Simulation summary

TaNi5Zn2 (I4/mmm) was studied in r2SCAN, where its atomic volume equals 12 A^3/atom.
Within r2SCAN, Mg2MnWO6 (magnesium manganese tungsten oxide) (P-1) is found to have an atomic volume of 11 A^3/atom.
Mg4ZnSe5 (Cmc21) was studied in r2SCAN, where its atomic volume equals 25 A^3/atom.
SrAg5In7 (Imm2) was studied in r2SCAN+rVV10, where its atomic volume equals 22 A^3/atom.
Ca$_{2}$Mn$_{2}$Si$_{4}$O$_{11}$(OH)$_{4}$·2H$_{2}$O (C2) was studied in r2SCAN+U, where its atomic volume equals 10 A^3/atom.
lithium strontium orthosilicate (Li$_{2}$SrSiO$_{4}$) (I-42m) was studied in r2SCAN, where its atomic volume equals 11 A^3/atom.
Within r2SCAN+D4, InGaMgO4 (Imma) is found to have an atomic volume of 11 A^3/atom.
Within r2SCAN, Pd$_{7}$Ca$_{2}$P$_{4}$ (Pmn2$_{1}$) is found to have an atomic volume of 17 A^3/atom.
Ga$_{2}$SbS$_{4}$ (I4/m) was studied in PBEsol, where its atomic volume equals 22 A^3/atom.
AlCo$_{2}$Mn (P4$_{2}$/mmc) was studied in PET-OMat-S (machine-learned potential), where its atomic volume equals 12 A^3/atom.
In experiments on FeS2 (Pa-3), the volume is 13.24 Å³/atom (diffraction). pyrite ferrous disulfide (Pa-3) was studied in HSE06, where its atomic volume equals 13 A^3/atom.
Fr2KAuF6 (Fm-3m) was studied in r2SCAN, where its atomic volume equals 20 A^3/atom.
Within SCAN, CdTaNO2 (P4mm) is found to have an atomic volume of 13 A^3/atom.
rhodium monoboride (RhB) (P6$_{3}$/mmc) was studied in HISS, where its atomic volume equals 10 A^3/atom.
Within r2SCAN, Ga$_{2}$In$_{3}$RbO$_{8}$ (R-3m) is found to have an atomic volume of 13 A^3/atom.
Cu$_{5}$Zr$_{3}$ (I4/mmm) was studied in r2SCAN, where its atomic volume equals 16 A^3/atom.
ordered Sn$_{0.3}$Si$_{0.7}$ (I-4m2) (uniaxial strain ε = -3% along [110]) was studied in GFN1-xTB (tight binding), where its atomic volume equals 25 A^3/atom.
PbAlNb$_{6}$ (Pm-3) was studied in PET-MAD-S 1.6 (machine-learned potential), where its atomic volume equals 18 A^3/atom.
Ni5As (Cmmm) was studied in r2SCAN (remark: doubtful), where its atomic volume equals 11 A^3/atom.
Within r2SCAN, Hf3In2N2 (C2/m) is found to have an atomic volume of 16 A^3/atom.
Experiment gives HgTe (F-43m) a volume of 34.01 Å³/atom (diffraction). mercury(II) telluride (HgTe) (F-43m) was studied in MACE-MPA-0 (machine-learned potential), where its atomic volume equals 37 A^3/atom.
In the lab, unstrained In2Ge2O7 (C2/m) shows a volume of 12.73 Å³/atom (300 K, diffraction). Within HSE06, thortveitite-type indium digermanate (C2/m) ((100) plane strained biaxially by -1.2%) is found to have an atomic volume of 13 A^3/atom.
LiAl3P2S2 (P-4m2) was studied in r2SCAN, where its atomic volume equals 20 A^3/atom.
Experiment gives C10H8N2O2 (C2/c) a volume of 9.30 Å³/atom (294 K, diffraction). Within r2SCAN+rVV10, C$_{10}$H$_{8}$N$_{2}$O$_{2}$ (C2/c) is found to have an atomic volume of 9 A^3/atom.
Within r2SCAN+U, Rb5V3O10 (P41212) is found to have an atomic volume of 19 A^3/atom.
V2CAs2 (R-3m) was studied in r2SCAN+rVV10, where its atomic volume equals 15 A^3/atom.
Within MACE-MPA-0 (machine-learned potential), Pb$_{2}$Si$_{3}$O$_{8}$ (C2/m) is found to have an atomic volume of 13 A^3/atom.
ordered Sc$_{0.5}$Al$_{0.5}$N (P3m1) (at 10 GPa) was studied in PET-OMat-S (machine-learned potential), where its atomic volume equals 11 A^3/atom.
When Ca2SnO4 (Pbam) is measured, the volume is 13.02 Å³/atom (diffraction). Within r2SCAN, Ca2SnO4 (Pbam) is found to have an atomic volume of 13 A^3/atom.
IrTh$_{3}$Te$_{2}$ (P4/mmm) was studied in r2SCAN+rVV10, where its atomic volume equals 27 A^3/atom.
NiBeSi (Pnma) was studied in r2SCAN, where its atomic volume equals 10 A^3/atom.
Within r2SCAN, TiHf$_{2}$C$_{3}$ (P-3m1) is found to have an atomic volume of 12 A^3/atom.